We ran r2SCAN with the coupling to phonons on V2GeC (P63/mmc) and found that its Sommerfeld coefficient γ (r2SCAN, SOC-corrected where applicable) is 9.50 mJ/(mol K²). In the lab, V2GeC (P63/mmc) shows a Sommerfeld coefficient of 19 mJ/(mol K²) (MAX phase, low-temperature heat capacity).

We ran r2SCAN with the coupling to phonons on rock-salt scandium monosulphide (Fm-3m, no. 225) and found that its Sommerfeld coefficient γ (r2SCAN, SOC-corrected where applicable) is 4.51 mJ/(mol K²). In the lab, ScS (Fm-3m) shows a Sommerfeld coefficient of 5.16 mJ/(mol K²) (below 9 K, from the specific heat, on a polycrystal).

When LaIn<sub>3</sub> (Pm-3m, no. 221) (spin-orbit: if heavy) is calculated with r2SCAN with the coupling to phonons, the Sommerfeld coefficient γ (r2SCAN, SOC-corrected where applicable) is 8.66 mJ/(mol K²). Experimentally, it has a Sommerfeld coefficient of 6.28 mJ/(mol K²) (AuCu3 type).

When beta-elemental tin (I4<sub>1</sub>/amd, no. 141) is calculated with Eliashberg theory (on r2SCAN's linear response, with PBEsol's spin-orbit correction), the Sommerfeld coefficient γ (r2SCAN, SOC-corrected where applicable) is 1.86 mJ/(mol K²), the anisotropic Eliashberg T<sub>c</sub> (r2SCAN, with any spin-orbit correction) is 3.7 K, the electron-phonon coupling constant is 0.79, the superconducting T<sub>c</sub> within the isotropic approximation to Eliashberg theory is 3.5 K, the relative spread of the superconducting gap over the Fermi surface (r2SCAN, with any SOC correction) is 53 % and the intrinsic London penetration depth from r²SCAN, with any correction for spin-orbit coupling is 30 nm. Experiment gives it a Sommerfeld coefficient of 1.78 mJ/(mol K²) (β (white)), an electron–phonon coupling constant of 0.7 (crystalline state) and a superconducting temperature of 3.72 K (β (white tin)).

We ran Eliashberg theory (on r2SCAN's linear response, with PBEsol's spin-orbit correction) on kotulskite (PdTe) (P63/mmc) and found that its Sommerfeld coefficient γ (r2SCAN, SOC-corrected where applicable) is 6.13 mJ/(mol K²), its anisotropic Eliashberg T<sub>c</sub> (r2SCAN, with any spin-orbit correction) is 4.3 K, its electron-phonon coupling constant is 0.81, its superconducting T<sub>c</sub> within the isotropic approximation to Eliashberg theory is 4.1 K, its relative spread of the superconducting gap over the Fermi surface (r2SCAN, with any SOC correction) is 35 % and its intrinsic London penetration depth from r²SCAN, with any correction for spin-orbit coupling is 50 nm. Experimentally, PdTe (P63/mmc) has a Sommerfeld coefficient of 6.3 mJ/(mol K²) (below 10 K, from the heat capacity, on a polycrystal), an electron–phonon coupling constant of 0.7 (polycrystal, by McMillan's formula, McMillan formula from Tc and a Debye temperature of 200 K) and a superconducting temperature of 3.85 K (B8_1).

We ran r2SCAN with the coupling to phonons on molybdenum diboride (R-3m, no. 166) (spin-orbit: if heavy) and found that its Sommerfeld coefficient γ (r2SCAN, SOC-corrected where applicable) is 1.00 mJ/(mol K²). Measurements on MoB2 (phase not stated) find a Sommerfeld coefficient of 3.39 mJ/(mol K²).

We ran r2SCAN with the coupling to phonons on bcc columbium and found that its Sommerfeld coefficient γ (r2SCAN, SOC-corrected where applicable) is 8.49 mJ/(mol K²). Experimentally, it has a Sommerfeld coefficient of 7.8 mJ/(mol K²) (normal state, low-temperature specific heat).

When hexagonal niobium diboride (spin-orbit: if heavy) is calculated with r2SCAN with the coupling to phonons, the Sommerfeld coefficient γ (r2SCAN, SOC-corrected where applicable) is 4.24 mJ/(mol K²). As measured, it has a Sommerfeld coefficient of 2.22 mJ/(mol K²) (roughly, below 10 K, by relaxation calorimetry, on a polycrystal).

We ran r2SCAN with the coupling to phonons on AlTi4N3 (P63/mmc) and found that its Sommerfeld coefficient γ (r2SCAN, SOC-corrected where applicable) is 2.76 mJ/(mol K²). In experiments on AlTi4N3 (P63/mmc), the Sommerfeld coefficient is 8.16 mJ/(mol K²) (adiabatic calorimetry).

We ran r2SCAN with the coupling to phonons on δ-titanium(III) nitride and found that its Sommerfeld coefficient γ (r2SCAN, SOC-corrected where applicable) is 3.36 mJ/(mol K²). In experiments on TiN (Fm-3m), the Sommerfeld coefficient is 2.5 mJ/(mol K²) (low-temperature specific heat).

We ran r2SCAN with the coupling to phonons on niobium digermanide (P6<sub>2</sub>22, no. 180) and found that its Sommerfeld coefficient γ (r2SCAN, SOC-corrected where applicable) is 7.04 mJ/(mol K²). Measurements on it find a Sommerfeld coefficient of 7.35 mJ/(mol K²) (by heat capacity, on a single crystal).

When Ti3SiC2 (P63/mmc) is calculated with r2SCAN with the coupling to phonons, the Sommerfeld coefficient γ (r2SCAN, SOC-corrected where applicable) is 7.24 mJ/(mol K²). Experimentally, Ti3SiC2 (P63/mmc) has a Sommerfeld coefficient of 5.208 mJ/(mol K²).

We ran r2SCAN with the coupling to phonons on 9R elemental lithium and found that its Sommerfeld coefficient γ (r2SCAN, SOC-corrected where applicable) is 1.51 mJ/(mol K²). When Li (bcc, Im-3m) is measured, the Sommerfeld coefficient is 1.63 mJ/(mol K²).

We ran r2SCAN with the coupling to phonons on rock-salt TiC (Fm-3m) and found that its Sommerfeld coefficient γ (r2SCAN, SOC-corrected where applicable) is 0.71 mJ/(mol K²). Experimentally, it has a Sommerfeld coefficient of 0.51 mJ/(mol K²) (B1 (NaCl type)).

We ran r2SCAN with the coupling to phonons on niobium(II) oxide (Pm-3m, no. 221) and found that its Sommerfeld coefficient γ (r2SCAN, SOC-corrected where applicable) is 2.47 mJ/(mol K²). Measurements on it find a Sommerfeld coefficient of 2.48 mJ/(mol K²) (ordered defect NaCl).

We ran r2SCAN with the coupling to phonons on LaRh<sub>3</sub>B<sub>2</sub> (P6/mmm, no. 191) (spin-orbit: if heavy) and found that its Sommerfeld coefficient γ (r2SCAN, SOC-corrected where applicable) is 12.67 mJ/(mol K²). When it is measured, the Sommerfeld coefficient is 11.82 mJ/(mol K²) (from the heat capacity, on a polycrystal).

We ran r2SCAN with the coupling to phonons on LaAl (Cmcm, no. 63) and found that its Sommerfeld coefficient γ (r2SCAN, SOC-corrected where applicable) is 1.85 mJ/(mol K²). Experiment gives LaAl (Cmcm) a Sommerfeld coefficient of 2 mJ/(mol K²) (from the low-temperature heat capacity, on a single crystal).

We ran r2SCAN with the coupling to phonons on vanadium hemicarbide (P-3m1, no. 164) and found that its Sommerfeld coefficient γ (r2SCAN, SOC-corrected where applicable) is 2.69 mJ/(mol K²). When VC0.5 (alloy, orthorhombic, Pbcn) is measured, the Sommerfeld coefficient is 2.27 mJ/(mol K²).